| Crystal | Symmetry | Case | observed | Functional | Remark | Result |
|---|---|---|---|---|---|---|
| LaNi2AsN | Cmcm | - | - | DFT-r2SCAN | - | phonon entropy S_ph(50 K) 10.0 J/(mol K); phonon entropy S_ph(100 K) 43.0 J/(mol K); phonon entropy S_ph(200 K) 103.5 J/(mol K); phonon entropy S_ph(298 K) 147.0 J/(mol K); phonon entropy S_ph(600 K) 230.0 J/(mol K); phonon entropy S_ph(1000 K) 292.5 J/(mol K) |
| GdBi2O4Br | P4/mmm | - | - | DFT-r2SCAN | - | phonon entropy S_ph(50 K) 30.4 J/(mol K); phonon entropy S_ph(100 K) 81.6 J/(mol K); phonon entropy S_ph(200 K) 167.2 J/(mol K); phonon entropy S_ph(298 K) 231.2 J/(mol K); phonon entropy S_ph(600 K) 360.0 J/(mol K); phonon entropy S_ph(1000 K) 459.2 J/(mol K) |
| Mo2AsP | Pmm2 | 4 + 4 superlattice | - | PBEsol+DMFT | - | electronic heat capacity coefficient 4.560 mJ/(mol K²) |
| Cs3Mg2PuBr9 | P-3m1 | - | - | r2SCAN+rVV10 | - | E_hull 31 meV/atom; atomization energy per atom 3.42 eV per atom; N(E_F) 0.05 per eV per atom; bare electronic specific heat coefficient γ 1.8 mJ/(mol K²); mass per unit volume 4.66 g/cm3; E_form (SOC) -1.856 eV per atom |
| TaNi14Sn | P4/mmm | - | - | DFT-r2SCAN | - | E_hull 54 meV/atom; atomization energy per atom 4.84 eV per atom; N(E_F) 1.07 per eV per atom; bare electronic specific heat coefficient γ 40.3 mJ/(mol K²); mass per unit volume 10.19 g/cm3; E_form (SOC) -0.069 eV per atom |
| SrPdCu | P-6m2 | - | - | DFT-r2SCAN | - | E_hull 44 meV/atom; atomization energy per atom 3.62 eV per atom; N(E_F) 0.33 per eV per atom; bare electronic specific heat coefficient γ 2.34 mJ/(mol K²); mass per unit volume 6.30 g/cm3 |
| HfNb3C4 | Pm-3m | - | - | PBEsol, harmonic | - | top-to-bottom frequency ratio of the lowest-lying gap in the PBEsol phonon spectrum (1 when there is no gap) 2.11; harmonic ZPVE at the GGA-PBEsol level 71.0 meV/atom; vibrational contribution to the entropy at T = 298 K from DFT-PBEsol 144.0 J/(mol K); PBEsol harmonic phonon heat capacity per unit volume at 298 K 2.708 MJ/(m³·K) |
| Ba2Ir3O8 | C2/m | - | - | DFT-r2SCAN | - | heat capacity C_v at 50 K 56 J/(mol K); heat capacity C_v at 100 K 113 J/(mol K); heat capacity C_v at 200 K 203 J/(mol K); heat capacity C_v at 298 K 252 J/(mol K); heat capacity C_v at 600 K 303 J/(mol K); heat capacity C_v at 1000 K 316 J/(mol K) |
| La2GaAl2 | C2/m | - | - | DFT-r2SCAN | - | E_hull 46 meV/atom; atomization energy per atom 4.13 eV per atom; N(E_F) 0.63 per eV per atom; bare electronic specific heat coefficient γ 7.45 mJ/(mol K²); mass per unit volume 5.07 g/cm3 |
| Ag2AuZn7 | Cm | - | - | DFT-r2SCAN | - | E_hull 68 meV/atom; atomization energy per atom 1.98 eV per atom; N(E_F) 0.25 per eV per atom; bare electronic specific heat coefficient γ 5.9 mJ/(mol K²); mass per unit volume 9.18 g/cm3; E_form (SOC) -0.038 eV per atom |
| orthorhombic MgSiN2 | Pna21 | - | density = 3.12 g/cm³ (X-ray density, X-ray powder diffraction), bulk modulus = 184 GPa (powder), heat capacity = 61.72 J/(mol K) (polycrystal, 300 K, adiabatic calorimetry) | DFT-r2SCAN | - | 300 K volume 10.71 Å^3/atom; density at 300 K 3.12 g/cm3; static bulk modulus 186 GPa; inverse compressibility at 0 K 181 GPa; inverse compressibility at 300 K 180 GPa; C_p(300 K) 61.2 J/(mol K) |
| VFe4 | I4/m | - | - | DFT-r2SCAN | - | E_hull 9 meV/atom; atomization energy per atom 4.76 eV per atom; N(E_F) 0.43 per eV per atom; bare electronic specific heat coefficient γ 5.05 mJ/(mol K²); mass per unit volume 7.62 g/cm3 |
| HfIrCoAl | F-43m | - | - | PBEsol+DMFT | - | electronic heat capacity coefficient 20.096 mJ/(mol K²) |
| Mn3Cr2Si3O12 | Ia-3d | - | - | r2SCAN+U | - | heat capacity C_v at 50 K 36 J/(mol K); heat capacity C_v at 100 K 122 J/(mol K); heat capacity C_v at 200 K 262 J/(mol K); heat capacity C_v at 298 K 344 J/(mol K); heat capacity C_v at 600 K 444 J/(mol K); heat capacity C_v at 1000 K 478 J/(mol K) |
| Mo2N | Pmm2 | - | Mo2N (fcc, Fm-3m): density = 9.46 g/cm³ | DFT-r2SCAN | - | E_hull 38 meV/atom; atomization energy per atom 5.68 eV per atom; N(E_F) 0.43 per eV per atom; bare electronic specific heat coefficient γ 3.03 mJ/(mol K²); mass per unit volume 9.52 g/cm3 |
| V2O3F | Amm2 | - | - | r2SCAN+U | - | phonon entropy S_ph(50 K) 2.4 J/(mol K); phonon entropy S_ph(100 K) 16.2 J/(mol K); phonon entropy S_ph(200 K) 57.6 J/(mol K); phonon entropy S_ph(298 K) 97.8 J/(mol K); phonon entropy S_ph(600 K) 187.2 J/(mol K); phonon entropy S_ph(1000 K) 259.8 J/(mol K) |
| V2PdCu | P4/mmm | - | - | PBEsol+DMFT | - | electronic heat capacity coefficient 14.120 mJ/(mol K²) |
| Ti3NbV8 | R3m | - | - | DFT-r2SCAN | - | E_hull 90 meV/atom; atomization energy per atom 4.76 eV per atom; N(E_F) 1.74 per eV per atom; bare electronic specific heat coefficient γ 49.2 mJ/(mol K²); mass per unit volume 5.96 g/cm3 |
| Ni20Ga3B6 | Fm-3m | - | - | DFT-r2SCAN | - | E_hull 0.0 meV/atom; atomization energy per atom 5.10 eV per atom; N(E_F) 0.44 per eV per atom; bare electronic specific heat coefficient γ 29.9 mJ/(mol K²); mass per unit volume 8.55 g/cm3 |
| SrAl | Cmcm | - | SrAl (phase not stated): density = 2.782 g/cm³ (X-ray density) | DFT-r2SCAN | - | E_hull 43 meV/atom; atomization energy per atom 2.91 eV per atom; N(E_F) 0.77 per eV per atom; bare electronic specific heat coefficient γ 3.64 mJ/(mol K²); mass per unit volume 2.81 g/cm3 |
| La0.39Hf0.33Zr0.28O1.805 glass | - | - | - | r2SCAN+rVV10 | a learned potential made the glass | vibrational contribution to the entropy at 300 K 2.66 k_B per atom; phonon zero-point energy 60.7 meV/atom |
| Co6NiPd | Pm | Pm order with 67% unlike pairs | - | PBEsol+DMFT | - | electronic heat capacity coefficient 142.16 mJ/(mol K²) |
| Ba3AgUS6 | R-3c | - | - | r2SCAN+rVV10 | - | heat capacity C_v at 50 K 110 J/(mol K); heat capacity C_v at 100 K 189 J/(mol K); heat capacity C_v at 200 K 244 J/(mol K); heat capacity C_v at 298 K 260 J/(mol K); heat capacity C_v at 600 K 271 J/(mol K); heat capacity C_v at 1000 K 273 J/(mol K) |
| Ba2CaWO6 | I4/m | - | - | PET-OMAD-S (machine-learned potential) | - | softest optical mode frequency at q = 0 (negative if unstable) 38.78 cm⁻¹; average linear thermal expansion coefficient at 300 K 11.18 ppm/°C; linear thermal expansivity normal to the c-axis at 300 K 18.35 ppm/°C; linear thermal expansivity along c at 300 K -3.173 ppm/°C; Grüneisen γ(300 K) 1.682; C_P(T = 300 K) 209.5 J/(mol K) |